defect chalcopyrite Ga2MnSe4 by r2SCAN meta-GGA → Curie Weiss temperature -39 K; vs observed: Curie-Weiss temperature -23 K (give or take 2, by magnetic susceptibility, on a powder)
Cu3Fe4V6O24 (P-1) by r²SCAN+U → Curie Weiss temperature -47 K
MnSO4 (Cmcm) by r²SCAN+U → Curie Weiss temperature -24 K; vs observed: Curie-Weiss temperature -24 K (Curie-Weiss fit to paramagnetic susceptibility)
MoBr2Cl2 (C2/m) by r²SCAN+U+rVV10 → Curie Weiss temperature -8.8 K
Mg5AgO6 (C2/m) by r2SCAN meta-GGA → Curie Weiss temperature -60 K
Ga2CoTi6 (P-62m) by r2SCAN meta-GGA (remark: With all its spins parallel, the crystal lies 16 meV per spin above this order in r2SCAN, which is far less than in the model. So its spins don't follow the model, and none of these values can be relied on) → Curie Weiss temperature 2.0 K
SrCaCrP2O8 (P-1) by r²SCAN+U → Curie Weiss temperature -488 K
AuPt3O6 (Cmmm) by r2SCAN meta-GGA → Curie Weiss temperature 70 K
NbCoRa2O6 (I4/mmm) by r²SCAN+U → Curie Weiss temperature -79 K
TaMnCu6Se8 (F-43m) by r2SCAN meta-GGA → Curie Weiss temperature -172 K
GdNaTe2 (R-3m) by r²SCAN+rVV10 → Curie Weiss temperature -8.5 K
RaFe2I8 (P-1) by r²SCAN+U+rVV10 → Curie Weiss temperature -96 K
VGe2 (Fddd) by r2SCAN meta-GGA → Curie Weiss temperature 204 K
MnLiFr2H6 (P-3m1) by r2SCAN meta-GGA → Curie Weiss temperature -1.6 K
KNaGdNbO5 (P4/nmm) by r2SCAN meta-GGA → Curie Weiss temperature -0.22 K
B19 PtV by r2SCAN meta-GGA → Curie Weiss temperature -699 K
Sn6V6Zr (P6/mmm) by r2SCAN meta-GGA → Curie Weiss temperature -849 K
PdVTi (P4/nmm) by r2SCAN meta-GGA (remark: The state that began with all its spins parallel has lost its moments, and lies 14 meV per spin above this order in r2SCAN, which is far less than parallel spins do in the model. So its spins don't follow the model, and none of these values can be relied on) → Curie Weiss temperature -320 K
Ba3GdB3O9 (R-3) by r2SCAN meta-GGA → Curie Weiss temperature -0.23 K
FeRb3S3 (P2_1/c) by r2SCAN meta-GGA → Curie Weiss temperature -630 K
MnLiAs2O7 (P1) by r²SCAN+U → Curie Weiss temperature -14 K
RuLaCa2O6 (Pc) by r2SCAN meta-GGA → Curie Weiss temperature -88 K